crystal; space group; method; remark; energy of formation [eV per atom]; measured
AuBe5-type ZrNi5; F-43m; B3LYP; -; -0.36; formation enthalpy = -209.9 kJ/mol (powder, calorimetry)
rubidium auride; F-43m; HSE06+D3; -; 0.18; -
BiSO; I4/mmm; DFT (LDA); doubtful: it includes the strain energy of another functional's geometry; -0.87; -
Ag5ZnSn intermetallic; P4/mmm; DFT-r2SCAN; -; 0.08; -
Lu2RuRh; Fm-3m; DFT-r2SCAN; -; -0.76; -
hafnium ruthenium palladium phosphide Hf2RuPdP2; P-4m2; PET-OMat-S (machine-learned potential); -; -0.76; -
scandium zirconium nitride Sc3ZrN; P6_3/mmc; DFT-r2SCAN; -; -0.86; -
RuGa2Al6 intermetallic; P-62m; MACE-MPA-0 (machine-learned potential); -; -0.22; -